Calculated properties

Crystal  Symmetry  Case  measured  Method  Remark  Calculated band gap [eV]
IrNiSi (iridium nickel silicide)  Amm2  -  -  r²SCAN  -  0.00
Ruddlesden–Popper K2SrTa2O7  -  -  band gap 3.8 eV (powder, diffuse reflectance)  HSE06  -  3.61
zinc-blende ZnS  -  -  band gap 3.54 eV (β, 300 K)  PW91  -  2.20
Cs6PtO2  P-31m  -  -  HSE06  -  1.89
Pd2ZrSi2 (palladium zirconium silicide)  I4/mmm  -  -  r2SCAN+rVV10  -  0.00
intermetallic Ca2IrAu  Fm-3m  -  -  PBE  -  0.00
zinc-blende aluminum arsenide  F-43m  +1% uniaxial deformation along [111]  unstrained AlAs (cubic, F-43m): band gap 2.16 eV (indirect)  PBEsol  -  1.31
Ti6VC (titanium vanadium carbide)  R3m  -  -  r²SCAN  -  0.00
WBeB4 (tungsten beryllium boride)  P-6m2  -  -  r²SCAN  -  0.00
Na2CaO2  P-3m1  -  -  HSE06+D3  -  4.69
Ga2AlSb3 (gallium aluminum antimonide)  Pm  +2% [001] uniaxial strain, lateral dimensions fixed  -  LDA  doubtful: the gap is so narrow that the bands may be crossed or inverted  0.06
stannite-type copper magnesium tin sulfide  -  -  band gap 1.6 eV  r²SCAN  -  0.62